formula; space group; system; functional; remark; result; measured
SrPt3P; P4mm, tetragonal; -; r2SCAN; -; "α²F-weighted log-average phonon energy from r2SCAN 8.2 meV; λ_L (clean limit, r2SCAN) 61 nm; r2SCAN superconducting coherence length in the clean limit 37 nm; spread of SC gap Δ(k) over the FS, r2SCAN 90 %; r2SCAN product λ⟨ω²⟩ of EPC constant and mean square phonon frequency 237 meV²"; -
Mg2CoF6; P42/mnm, tetragonal; double counting: following, kelvin: 600; PBEsol+DMFT at 600 K; -; "percentage of magnetic-ion-derived states at the poorer edge of the DMFT gap E_g, reported as 0 if E_g is zero or set by a wide band 93 %; average long-lived magnetic moment of the Co atoms from DMFT 2.9 μB"; -
ZrMoNb2N4; P-6m2; -; rev-vdW-DF2; -; N(E) within ~0.2 eV of E_F 0.380 states/eV per atom; -
ZrScCo4Si4; Cmmm, orthorhombic; -; PBEsol; -; mean bond length at the Zr site for 16-fold coordination 2.951 Å; -
wurtzite BP; -; at 6 GPa; PET-OMat-S+D3(BJ) (machine-learned potential); without LO-TO splitting; ω_max(Γ) 845 cm^-1; BP (zinc blende, F-43m) at ambient pressure: highest zone-centre phonon = 794 cm⁻¹ (300 K, Raman scattering)
Li5VO2F4; P-3m1, trigonal; -; derived from harmonic phonons (r²SCAN+U, with PBEsol+U's Born charges); -; harmonic C_V per unit volume at 298 K from r2SCAN with a Hubbard U correction 3.92 MJ/(m³·K); -
rock-salt ScAs; Fm-3m, cubic; -; isotropic Eliashberg theory in PBEsol; -; isotropic Eliashberg T_c 0.0 K; -
Ca2GaNbO6; R3, rhombohedral; -; at 0 K, r²SCAN; -; "largest clamped electro-optic coefficient 6.45 pm/V; maximum clamped electro-optic figure of merit n³r 60.5 pm/V; maximum clamped EO figure of merit n³r/ε_r (ε_r in the field direction) 0.65 pm/V"; -
Zn2SO; P-4m2, tetragonal; -; PET-OMAD-S (machine-learned potential); -; θ_D from the mean sound velocity 364.7 K; -
rock-salt NaCl; -; -; revPBE; -; orientationally averaged effective hole mass (harmonic average) 1.341 m₀; -
Cs2AsF5; I4mm, tetragonal; -; r2SCAN; -; net spin moment 0.00 μ_B/atom; -
Hg2ZnS3; P3m1, trigonal; -; PBEsol; -; "c44 17.54 GPa; Poisson's ratio ν_H in the Hill approximation 0.364; polycrystalline longitudinal sound velocity 3.656 km/s; polycrystalline shear wave velocity 1.690 km/s; θ_D from the mean sound velocity 198.4 K"; -
V2CSi; R-3m, rhombohedral; -; PET-OMAD-S (machine-learned potential); -; volume per atom 11.2 A^3/atom; -
SrSm2BeO5; Pna21, orthorhombic; -; HSE06; -; "mass per unit volume 7.20 g/cm³; energy relative to competing phases 15 meV/atom"; -
antifluorite Li2Se; -; -; HSE06; -; computed direct band gap 4.498 eV; -
Li2Mg2Mn3As4; I-42m, tetragonal; -; r2SCAN; -; net spin moment 0.00 μ_B/atom; -
TiVCN; P3m1, trigonal; -; PBEsol; -; net spin moment 0.14 μ_B/atom; -
rock-salt SrTe; Fm-3m, cubic; +1.6% biaxial strain in the (001) plane, other dimensions held; PBEsol+SOC; -; orientationally averaged effective hole mass (harmonic average) 0.296 m₀; -
RbBa3Bi4O12; R-3c, rhombohedral; -; r2SCAN; -; "energy width ΔE of the transparent range above the lowest plasmon resonance 0.55 eV; width of the hyperbolic energy window 0.00 eV; chroma C* 21; CIE L* 31; redness (a*) -10; b* -19"; -
β-Li3Sb; -; -; PBEsol+D3(BJ); -; volume per atom 15.9 A^3/atom; volume = 17.75 Å³/atom (diffraction)
CaCuSc(CN2)3; P63, hexagonal; -; r²SCANh; -; volume per atom 13.1 A^3/atom; -
MnS; P63/mmc, hexagonal; -; r²SCAN+rVV10 fit to orders, Monte Carlo; -; T_N from exchange constants fitted to spin-configuration energies 595 K; MnS (Fm-3m): Néel temperature = 160 K (fcc magnetic ion lattice)
Mg2AlSbO6; R3, rhombohedral; -; r2SCAN; -; "mass per unit volume 4.77 g/cm³; energy relative to competing phases 0 meV/atom; E_coh per atom 5.28 eV/atom"; -
CuZnAs; F-43m, cubic; -; PBE; -; volume per atom 17.2 A^3/atom; -